* tetragonal PtRu₂ in I4/mmm, no. 139: PBEsol+DMFT Sommerfeld coefficient γ 7.332 mJ/(mol K²)
* Al₆Ni₃PtCo₂, (100) thin film, film thickness ca. 12 Å, Miller indices {102} in the underlying tetragonal lattice, Ir substitution at the outermost Co positions: PBEsol+DMFT Sommerfeld coefficient γ 20.29 mJ/(mol K²)
* trigonal In₃Co₂ in P-3m1, no. 164, (0001) face, d_slab = 10.5 Å: PBEsol+DMFT Sommerfeld coefficient γ 20.360 mJ/(mol K²)
* CrMoP8 in C2: PBEsol+DMFT Sommerfeld coefficient γ 3.94 mJ/(mol K²)
* hexagonal AlNi₂Nb in P6₃/mmc, no. 194, (10-10) face, d_slab = 10.4 Å: PBEsol+DMFT Sommerfeld coefficient γ 12.324 mJ/(mol K²)
* trigonal Co₇Ti₅ in P-3m1, no. 164: PBEsol+DMFT Sommerfeld coefficient γ 61.00 mJ/(mol K²)
* Cr2B in Fddd: PBEsol+DMFT Sommerfeld coefficient γ 8.331 mJ/(mol K²) [experiment: Sommerfeld coefficient 11.1 mJ/(mol K²) (from 2 to 10 K, from the heat capacity, on a polycrystal)]
* cubic GaCoRhNb in F-43m, no. 216, (1 1 0) face, d_slab = 6.4 Å: PBEsol+DMFT Sommerfeld coefficient γ 11.732 mJ/(mol K²)
* V2Cr2Al5 in Immm, -1% biaxial strain in the (001) plane: PBEsol+DMFT Sommerfeld coefficient γ 50.076 mJ/(mol K²)
* rhombohedral Co₃IrHf₂ in R-3m, no. 166: PBEsol+DMFT Sommerfeld coefficient γ 30.720 mJ/(mol K²)
* Ni₅GeAs₂, (001) thin film, ~11 Å thick, indexed on the ordered crystal's axes, outermost As replaced by P: PBEsol+DMFT Sommerfeld coefficient γ 10.848 mJ/(mol K²)
* monoclinic NbTiVS₆ in Cm, no. 8, ε_[010] = -1.5%, uniaxial: PBEsol+DMFT Sommerfeld coefficient γ 23.031 mJ/(mol K²)
* monoclinic Ti₂NiS₄ in C2/m, no. 12, pressurized to 2 GPa: PBEsol+DMFT Sommerfeld coefficient γ 5.565 mJ/(mol K²)
* α-cobalt (Co) in P6₃/mmc, no. 194: PBEsol+DMFT Sommerfeld coefficient γ 12.64 mJ/(mol K²) [experiment: Sommerfeld coefficient 4.73 mJ/(mol K²) (low-temperature specific heat)]
* LaRuIn in P-62m, (10-10) surface, 12.9 Å film: PBEsol+DMFT Sommerfeld coefficient γ 4.986 mJ/(mol K²)
* rhombohedral Sn₄AgRh₂ in R-3m, no. 166, (10-11) face, d_slab = 10.9 Å: PBEsol+DMFT Sommerfeld coefficient γ 12.887 mJ/(mol K²)
* Fe2Zn3 in P-3m1: PBEsol+DMFT Sommerfeld coefficient γ 126.05 mJ/(mol K²)
* monoclinic Ti₆P₂O in C2/m, no. 12: PBEsol+DMFT Sommerfeld coefficient γ 18.846 mJ/(mol K²)
* cubic InCoPdSc in F-43m, no. 216: PBEsol+DMFT Sommerfeld coefficient γ 19.868 mJ/(mol K²)
* TiMo4Al in C2/m: PBEsol+DMFT Sommerfeld coefficient γ 13.236 mJ/(mol K²)
* tetragonal Ag₂RhZr in I4/mmm, no. 139: PBEsol+DMFT Sommerfeld coefficient γ 2.432 mJ/(mol K²)
* cubic Cu₃V in Fm-3m, no. 225: PBEsol+DMFT Sommerfeld coefficient γ 11.036 mJ/(mol K²)
* cubic AgAuTiMg in F-43m, no. 216: PBEsol+DMFT Sommerfeld coefficient γ 7.016 mJ/(mol K²)
* tetragonal RhCaN in P4₂/mmc, no. 131: PBEsol+DMFT Sommerfeld coefficient γ 4.020 mJ/(mol K²)
* tetragonal Al₄Ir₆VTa in I4/mmm, no. 139: PBEsol+DMFT Sommerfeld coefficient γ 14.33 mJ/(mol K²)
* tetragonal MoWN in P4/nmm, no. 129: PBEsol+DMFT Sommerfeld coefficient γ 2.970 mJ/(mol K²)
* tetragonal In₃TiSc₂ in P4/mmm, no. 123: PBEsol+DMFT Sommerfeld coefficient γ 21.774 mJ/(mol K²)
* orthorhombic Al₅PtMoNb in Pmm2, no. 25: PBEsol+DMFT Sommerfeld coefficient γ 7.568 mJ/(mol K²)
* monoclinic CuZn₃Hg₂Mg₂S₈ in Pm, no. 6: PBEsol+DMFT Sommerfeld coefficient γ 15.82 mJ/(mol K²)
* orthorhombic NiSi₂P₃ in Imm2, no. 44, ε_[100] = +1%, uniaxial: PBEsol+DMFT Sommerfeld coefficient γ 4.200 mJ/(mol K²)
* tetragonal CoNbSi₂ in P4/nmm, no. 129: PBEsol+DMFT Sommerfeld coefficient γ 5.004 mJ/(mol K²)
* Cr2Ru3Sn in P4/mmm: PBEsol+DMFT Sommerfeld coefficient γ 42.840 mJ/(mol K²)